According to r2SCAN+rVV10 with HSE06 band edges, R-3m YOF(0001) on P-3m1 BaMg2Sb2(0001) has a valence offset (film less substrate) of -4.62 eV and a conduction offset (film less substrate) of 0.872 eV. At the optB86b-vdW level, rock salt lithium hydride (remark: without LO-TO splitting) shows a top optical phonon of 588 cm⁻¹. Measurements on it find a highest zone-centre phonon of 592.4 cm⁻¹. According to r2SCAN+U+rVV10, Ni(NH3)4(NO2)2 (C2/m) has a volume of 8.0 Å³ per atom. At the r²SCAN level, Sc$_{4}$HfRh$_{5}$ (P4/mmm) shows a states at the Fermi level per eV per atom of its element (Sc 3d) of 0.35, a states at the Fermi level per eV per atom of its element (Hf 5d) of 0.53 and a states at the Fermi level per eV per atom of its element (Rh 4d) of 0.42. According to a dielectric-dependent hybrid + SOC, the interface of KNbO$_{3}$ with SrZr$_{x}$Ge$_{1-x}$O$_{3}$ (x = 0.5) (substrate: SrZr$_{0.5}$Ge$_{0.5}$O$_{3}$(001)) (remark: this method failed a lab check: barrier for electrons) has an electron barrier from the first layer into the second of 3.491 eV. According to HSE06 + SOC, Au$_{7}$P$_{10}$I (P$\bar{3}$1m) has a undoped Seebeck coefficient with scattering by density of states (600 K) of -693 μV/K and a undoped Seebeck coefficient with scattering by density of states (900 K) of -474 μV/K. At the r2SCAN+U level, the (010) face of CuNi$_{2}$(PO$_{4}$)$_{2}$ (P2$_{1}$/c) (terminated by O (out of PO$_{2}$), with PO (out of PO$_{2}$), Ni, O, O, Cu, O, O, Ni and PO$_{2}$ beneath, from the bulk band edges) shows a surface ionization energy of 9.43 eV. According to BLYP, EuIrGe3 (I4mm) has a volume of 21.5 Å³ per atom. At the r²SCAN level, Y$_{2}$CuAu (Fm$\bar{3}$m) shows a theoretical band gap with spin-orbit coupling of 0.00 eV. At the r²SCAN level, the 99Ru Mössbauer parameters of MgRuO$_{4}$ (P2/c) shows an isomer shift against Ru metal (Ru) of 0.31 mm/s, a quadrupole coupling (Ru) of -0.85 mm/s, a field gradient Vzz (Ru) of -10.9 ×10²¹ V/m² and a field gradient's asymmetry (Ru) of 0.89. According to M08-HX, SrCaZnS$_{3}$ (C2/c) has a theoretical smallest direct gap of 5.622 eV. According to r²SCAN, W$_{3}$Sr/a-SiO$_{2}$ (remark: a learned potential made the glass) has an effective work function of 3.086 eV and a work function of the parted electrode of 2.403 eV. According to HSE, a defect pair of gallium replacing silicon and interstitial carbon in 4H-silicon carbide has a binding energy (positive if they attract) (Ga_Si(-1) + C_i(+2) → Ga_Si–C_i(+1)) of 1.44 eV, a binding energy (positive if they attract) (Ga_Si(-1) + C_i(+1) → Ga_Si–C_i(0)) of 0.86 eV and a binding energy (positive if they attract) (Ga_Si(-1) + C_i(0) → Ga_Si–C_i(-1)) of 0.38 eV. At the r²SCAN level, K$_{2}$B$_{4}$O$_{5}$(OH)$_{4}$ (Pbcn) shows an electron mass (along b) of 0.58 m_e, an electron mass (along a) of 0.65 m_e and an electron mass (along c) of 0.73 m_e. At the r2SCAN+rVV10 with HSE06 band edges level, 1L-ZrSe$_{2}$ supported on W(111) (remark: this method failed a lab check: a barrier's change between two contacts, against spectra) shows an electron barrier of 0.354 eV and a hole barrier of 0.689 eV. According to r²SCAN, Ni$_{5}$Zn$_{2}$Al (I4/mmm) has a states at the Fermi level of 0.54 per eV per atom.